With DFT (r2SCAN), we obtain for Zr2RuZn3 (R-3m) a states at the Fermi level of 0.55 per eV per atom. With DFT (r2SCAN), we obtain for silver indium tungsten oxide (C2/c) (at 600 K) a cubic forces at classical thermal displacements percent of harmonic of 20, a four phonon percent of heat carrying phonons scattering of 13 and a tunnelling percent of conductivity of 26. Calculations on La2Ag6Zn3 (P-62m) with DFT (r2SCAN) yield a unscreened plasma energy of free electrons of 3.55 eV, a least unscreened plasma energy over polarisations of 3.02 eV, a lowest plasmon of 9.09 eV, a plasmonic quality −ε1/ε2 at 633 nm of 0.81, a sunlight absorbed by an opaque piece of 32 % and a daylight through a 10 nm film of 33 %. With r²SCAN+rVV10, we obtain for CsK₂Na₃Cl₆ (C2/m) an electrons per atom (filled shells, Cs 5p) of 6.0, a band centre from the valence band top (filled shells, Cs 5p) of -5.97 eV, an electrons per atom (filled shells, K 3p) of 6.0, a band centre from the valence band top (filled shells, K 3p) of -11.25 eV, an electrons per atom (filled shells, Cl 3p) of 5.8 and a band centre from the valence band top (filled shells, Cl 3p) of -0.70 eV. Calculations on tiemannite (mercury(II) selenide) (+1% biaxial strain in the (110) plane) with DFT (r2SCAN) (remark: without LO-TO splitting) yield a highest zone-center phonon frequency of 114 cm⁻¹. Experiment gives unstrained HgSe (F-43m) a highest zone-centre phonon of 133 cm⁻¹ (90 K, Raman scattering). With DFT (r2SCAN), we obtain for SrAg₂Sn₂ (I4/mmm) a plasma frequency of 6.48 eV, a rms Fermi velocity of 10.2 ×10⁵ m/s, a resistivity times mean free path of 12.5 ×10⁻¹⁶ Ω m², a lowest plasma frequency of 4.85 eV, a highest plasma frequency of 7.15 eV and a resistivity times mean free path along best axis of 10.6 ×10⁻¹⁶ Ω m². Calculations on the (010) surface of NiUSe₃ (Pnma) (terminated by a half layer of Ni, with Se beneath) with DFT (r2SCAN) yield an outer atoms move out from slab middle (Ni) of -0.47 Å. Calculations on HgBH₃Te (P3₁) with hybrid DFT (HSE06) yield a calculated band gap of 3.10 eV. With DFT (PBEsol), we obtain for WPd₂Ag (P4/mmm) (-0.75% biaxial strain in the (001) plane) a volume of 15.1 Å³ per atom. Calculations on the (100) surface of BaCoNiP₂ (I4̄m2) (3.8 Å film) with DFT (r2SCAN) yield a density of states within about 0.2 eV of the Fermi level of 0.777 states/eV per atom. With DFT (r2SCAN), we obtain for Gd₂HfN₃ (P3̄m1) an interband ε2 (0.5 eV) of 43, an interband ε2 (0.75 eV) of 15, an interband ε2 (1 eV) of 4.6, an interband ε2 (1.25 eV) of 2.2, an interband ε2 (1.5 eV) of 1.3 and an interband ε2 (2 eV) of 0.84. Calculations on strontium acetylide-II (C2/c) with DFT (r2SCAN) yield an electron Frohlich coupling of 2.41, an electron polaron binding of 106 meV, an electron polaron mass of 0.86 m_e, a hole Frohlich coupling of 6.48 and a mean longitudinal polar phonon of 43 meV. Calculations on sodium metagallate (Pbca) with DFT (r2SCAN) yield a mean Bader charge (Na) of 0.88 e, a mean Bader charge (Ga) of 1.90 e and a mean Bader charge (O) of -1.39 e. Calculations on C₁₁H₁₅N₃O₇ (P1̄) with r²SCAN+rVV10 shifted to the HSE06 gap yield a refractive index at long wavelengths of 1.78, an electronic permittivity of 3.16, a refractive index at 589 nm of 1.87, a birefringence at long wavelengths of 0.463, a birefringence at 589 nm of 0.591 and a Abbe number of 8.6. Calculations on zinc tin antimonide (I4̄2d) (-0.75% biaxial strain in the (110) plane) with GAM yield a lowest optical phonon at the zone centre (negative if imaginary) of 48.08 cm⁻¹. With DFT (r2SCAN), we obtain for Mg₂Pd₉Te (P4/mmm) a colour CIELAB (L*) of 83, a colour CIELAB (a*) of -3, a colour CIELAB (b*) of 2 and a colour CIELAB (C*) of 3. Calculations on Cs2LiYbAt6 (Fm-3m) with r²SCAN+rVV10 yield a nearest neighbours (Li–At) of 2.99 Å, a nearest neighbours (Yb–At) of 3.08 Å and a nearest neighbours (Cs–At) of 4.30 Å. Calculations on ScInS₂ (P6₃/mmc) (-1.5% biaxial strain in the (0001) plane) with DFT (PBEsol) (remark: without LO-TO splitting) yield a highest zone-center phonon frequency of 372 cm⁻¹. With DFT (r2SCAN), we obtain for Fe₂Pt₂Cu (C2/m) a field gradient Vzz (Fe) of -3.33 ×10²¹ V/m², a field gradient's asymmetry (Fe) of 0.00, a field gradient Vzz (Cu) of 3.37 ×10²¹ V/m², a field gradient's asymmetry (Cu) of 0.09, a quadrupole coupling size (Cu) of 17.9 MHz and a highest NQR line (Cu) of 8.97 MHz. Calculations on CaLa4Sb5 (Immm) with r²SCAN+rVV10 yield a nearest neighbours (La–Sb) of 3.23 Å and a nearest neighbours (Ca–Sb) of 3.25 Å. Calculations on Ga₂GeSe (I4̄2d) (at 4 GPa) with DFT (PBEsol) yield a volume of 22.2 Å³ per atom. Calculations on Co₂ZrGe₂ (I4/mmm) (-0.8% biaxial strain in the (110) plane) with PET-OMat-S (machine-learned potential) yield a volume of 14.6 Å³ per atom. With DFT (r2SCAN), we obtain for the (100) surface of MgB₂C₂ (Pbcn) a surface energy of 1.52 J/m². With r²SCAN+U, we obtain for Cu₅Al₃F₂₄ (C2/m) a calculated band gap of 1.89 eV.